According to r2SCAN, CsO₃Cl [#160] has a mass density of 3.699 g/cm3, an avg. NN distance rNN of 1.838 Å, a lattice parameter a of 6.416 Å, a cell length c of 8.174 Å and an average nearest-neighbor distance at the 9-coordinate Cs site of 3.259 Å. Experimentally, it has a density of 3.57 g/cm³ and a = 6.424, c = 8.254 Å (298 K, X-ray diffraction). According to HSE06, Ni₂CoO₆ [#162] has a calculated energy band gap of 2.20 eV. At the r2SCAN level, RbN₃ [#123] (at 4 gigapascals) shows a calculated min. direct gap of 4.233 eV. At the r2SCAN+rVV10 level, Fe2SeS3 [P21] shows a mean atomic volume of 13.7 Å³/atom.